Simulation summary

formula  space group  system  lab value  functional  volume [Å³ per atom]
BS  Fmm2  -  -  HSE06+D3  14
orthorhombic KMg₂BiTe  Pnma, orthorhombic  -  -  r2SCAN+rVV10  33
cubic CuGaAl  F-43m, cubic  -  -  r2SCAN meta-GGA  16
hexagonal MgPd₂Ag₃  P6/mmm, hexagonal  -  -  r2SCAN+SOC  19
orthorhombic Tm₂S₃  Pnma, orthorhombic  -  Tm2S3 (R-3c): volume = 24.11 Å³/atom (diffraction)  r2SCAN meta-GGA  21
Ba3V2O8  R-3m  at 8 GPa  Ba3V2O8 (R-3m) at ambient pressure: volume = 15.70 Å³/atom (diffraction)  DFT-LDA  14
Cd2SiS4  I-42m  -  -  HSE06 hybrid DFT  25
monoclinic HgZn₂Se₃  Cc, monoclinic  -  -  DFT-LDA  24
monoclinic HfZrSe₂Te₂  C2/m, monoclinic  -  -  optB88-vdW  29
monoclinic Mn₂Ni₃Si₃  Pm, monoclinic  -  -  r2SCAN meta-GGA  12
Cd3HgS2Se2  R3m  +2% biaxial strain in the (10-10) plane  -  Stillinger-Weber (force field)  27
huntite-type YGa3(BO3)4  R32  -  -  r2SCAN meta-GGA  10
orthorhombic TiWB₂  Pmc2₁, orthorhombic  -  -  r2SCAN meta-GGA  10
RbLi2ScSb2  P-3m1  -  -  r2SCAN+rVV10  27
trigonal Ba₂Li₆In  P-3m1, trigonal  -  -  DFT (PBEsol)  28
orthorhombic Zr₄AsP  Imma, orthorhombic  -  -  r2SCAN meta-GGA  19
Rh2VSn  I4/mmm  -  volume = 15.04 Å³/atom (diffraction)  PET-OMat (a learned potential that was trained on PBE), at its own relaxed structure and not DFT's  15
orthorhombic Ti₆Cd₂Cu  Fmmm, orthorhombic  -  -  MACE-MPA-0 (machine-learned potential)  17
HfC2  P6/mmm  -  -  rMS-RPBEl  10
monoclinic Ti₂Nb₃N₅  C2/m, monoclinic  -  -  r2SCAN+D3(BJ)-ATM  10
tetragonal Ti₆MoFe  I4/mmm, tetragonal  -  -  PET-OMat-S (machine-learned potential)  16
orthorhombic RbCuZnSe₂  Cmme, orthorhombic  -  -  HSE06 hybrid DFT  27
cubic NaCdIrH₆  F-43m, cubic  pressure: 2.5 GPa  -  HISS+SOC  9
Heusler Co2HfSn  Fm-3m  -  volume = 15.03 Å³/atom (diffraction)  r2SCAN meta-GGA  15
rhombohedral LaY₂ScSe₆  R3, rhombohedral  -  -  r2SCAN+rVV10  28
orthorhombic Ta₂SbO₆F₃  I222, orthorhombic  -  -  r2SCAN meta-GGA  15
K2SrCeF8  I-4m2  -  -  r2SCAN meta-GGA  16
monoclinic NaEuBO₃  C2/m, monoclinic  -  -  r2SCAN meta-GGA  12
monoclinic Cs₂KTlF₄  Cm, monoclinic  -  -  DFT (PBEsol)  24
rhombohedral InGeTe  R-3m, rhombohedral  -  -  r2SCAN meta-GGA  32
rhombohedral CaIn₂CdCl₆  R3, rhombohedral  -  -  AM05  29
BaSrSI2  P1  -  -  r2SCAN+D3(BJ)  40